Simulation summary

1. Cu₃Al(100)/Cs₂P₃(111) interface, coincidence cell 2: r2SCAN+rVV10 shortest film–substrate distance 2.32 Å, interface dipole (ID) 2.87 eV
2. trigonal Y₂ScN₃ (space group #164): LDA (VWN) theoretical ε(lowest unoccupied) − ε(highest occupied) 0.000 eV
3. trigonal TiNbSnC (space group #164): r²SCAN 400–700 nm absorption cross section per volume of a sphere in water in the small-particle limit 14 μm²/μm³, 700–1350 nm absorption cross section per volume of a sphere in water in the small-particle limit 5.9 μm²/μm³
4. tetragonal LiCeF₄ (space group #88): r2SCAN+U E_above_hull 31 meV/atom, volumetric mass density 4.60 g cm⁻³
5. Li3Pd2Ga3 (space group R3m): r²SCAN g(EF) 0.30 per eV per atom
6. triclinic C₁₃H₈ClF₂NO (space group #2): HSE theoretical smallest valence-to-conduction band separation at the same k-point 3.81 eV, theoretical band gap with SOC 3.80 eV
7. orthorhombic MnFeP (space group Pnma): r²SCAN (remark: metallic, and in good metals electrons carry most of the heat) electronic thermal conductivity at room temperature from the Wiedemann–Franz law (PBEsol) 8.50 W/(m K), Debye sound velocity 4.44 km s⁻¹, maximum sound velocity over all directions 7.68 km s⁻¹, minimum acoustic velocity v_min over all propagation directions 3.65 km s⁻¹, longitudinal acoustic impedance of the polycrystalline aggregate 47.6 MRayl, Cahill's glass limit of the phonon thermal conductivity at room temperature 1.31 W/(m K)
8. monoclinic Cd₂ZnS₃ (space group #9): HSE theoretical band-gap energy 2.31 eV
9. tetragonal ScRh₅In₄ (space group #123): r²SCAN (remark: elastically unstable) elastic modulus c11 170 GPa, elastic modulus c12 202 GPa, elastic modulus c13 130 GPa, elastic modulus c33 246 GPa, elastic modulus c44 82.2 GPa, elastic modulus c66 88.7 GPa
10. monoclinic BiSn₃Te₆ (space group #11): r2SCAN+rVV10 resistivity × MFP, worst axis 163 ×10⁻¹⁶ Ω m²
11. orthorhombic PrLuSe₃ (space group #63): optB88-vdW enthalpy of formation -1.95 eV atom⁻¹
12. Sr2CaF6 (space group I4/mmm): a hybrid's calculation of manganese's light (HSE06 ΔSCF on r2SCAN+U's structure, scaled to measurement) emission energy Eem of Mn²⁺ 2.42 eV